BaYB₁₂ (space group Fm3̄m) by r2SCAN meta-GGA → theoretical band-gap energy 0.00 eV
ordered YIr₂Ga₁.₅Al₀.₅ (space group P4̄m2) by r2SCAN meta-GGA → theoretical band-gap energy 0.00 eV
Bi₀.₂₅Sc₀.₇₅VO₄ (space group I4₁/amd), configurationally random alloy by HSE06 hybrid DFT → theoretical band-gap energy 3.78 eV
CrSn₄Se₈ (space group R3̄m) by HSE06 hybrid DFT → theoretical band-gap energy 0.00 eV
Cd₂ZnSeSTe (space group Imm2) by GW (G0W0@r2SCAN) → theoretical band-gap energy 1.52 eV
ZrTi₂Ru₃ (space group P4/mmm) by AM05 → theoretical band-gap energy 0.00 eV
Sc₅RuPd₄ (space group P4/mmm) by DFT (PBEsol) → theoretical band-gap energy 0.00 eV
Zr₂TiCN₂ (space group P3m1) by HSE06 hybrid DFT → theoretical band-gap energy 0.00 eV
NiAs-type MgTe (space group P63/mmc), +3% biaxial strain in the (11-20) plane by HSE06 hybrid DFT → theoretical band-gap energy 1.33 eV [measured: unstrained MgTe (phase not stated): band gap 3.49 eV]
CdSb-type zinc monoarsenide, on the r2SCAN structure by QSGW with the vertex → theoretical band-gap energy 0.90 eV [measured: band gap 0.9 eV (diffuse reflectance)]
HgPdF₅ (space group C2/c) by HSE06 hybrid DFT → theoretical band-gap energy 2.15 eV
Sc₂GeO₅ (space group C2/c) by r2SCAN meta-GGA → theoretical band-gap energy 4.94 eV
PbFe₄O₇ (space group P2₁/m) by HSE06 hybrid DFT → theoretical band-gap energy 3.15 eV
Sc₅SiTe₅ (space group C2/m) by r2SCAN+rVV10 → theoretical band-gap energy 0.00 eV
Sc₄HfAl₂ (space group R3̄m), (0001) slab, 7.3 Å film by HSE06 hybrid DFT → theoretical band-gap energy 0.00 eV
Ag3PO4 (space group P-43n) by HSE06 hybrid DFT → theoretical band-gap energy 1.78 eV
Hf4GaSnN2 (space group P-6m2), (11-20) surface, 4.8 Å film by r2SCAN+SOC → theoretical band-gap energy 0.00 eV
Na₃CeCr₂Se₆ (space group C2/m) by r2SCAN meta-GGA → theoretical band-gap energy 0.00 eV
CsHgMoCl₆ (space group P312) by HSE06 hybrid DFT → theoretical band-gap energy 2.98 eV
HgAu₂Se₂ (space group C2/m) by r2SCAN+rVV10 → theoretical band-gap energy 1.51 eV
β-trimagnesium diantimonide by HSE06 hybrid DFT → theoretical band-gap energy 1.77 eV [measured: Mg3Sb2 (hexagonal, P-3m1): band gap 0.82 eV]
BaMg2PtGe (space group I4mm) by r2SCAN meta-GGA → theoretical band-gap energy 0.00 eV
InP₀.₇₅V₀.₂₅O₄ (space group Cmcm), configurationally random alloy by HSE06 hybrid DFT → theoretical band-gap energy 4.58 eV
WP₄O₁₃ (space group P1̄) by HSE06 hybrid DFT → theoretical band-gap energy 3.37 eV
OsOCl₃ (space group P4₂/mnm) by r2SCAN+rVV10 → theoretical band-gap energy 0.31 eV
Zr₀.₁Hf₀.₉Se₃ (space group P2₁/m), configurationally random alloy by HSE06 hybrid DFT → theoretical band-gap energy 0.96 eV
Ag₂Ni₃(HPO₄)(PO₄)₂ (space group Ima2) by HSE06 hybrid DFT → theoretical band-gap energy 3.68 eV
Cs2SrMgBi2 (space group P-4m2) by HSE06 hybrid DFT → theoretical band-gap energy 1.06 eV
Ag₂AlF₅ (space group Immm) by GW (G0W0@r2SCAN) → theoretical band-gap energy 4.84 eV
8H-carborundum, -2.4% biaxial strain in the (11-20) plane, other dimensions held by DFT (PBEsol) → theoretical band-gap energy 1.43 eV [measured: unstrained SiC (8H, P63mc): band gap 2.86 eV (indirect, exciton gap)]
Ca₂Ag₃TaO₆ (space group C2/m) by HSE06 hybrid DFT → theoretical band-gap energy 3.23 eV
Fe5Ir (space group C2/m) by HSE06 hybrid DFT → theoretical band-gap energy 0.00 eV